| Element | First ionization potential (eV) |
|---|---|
| plutonium (Pu) | 6.03 |
| americium (Am) | 5.97 |
| Cm | 5.99 |
| Bk | 6.20 |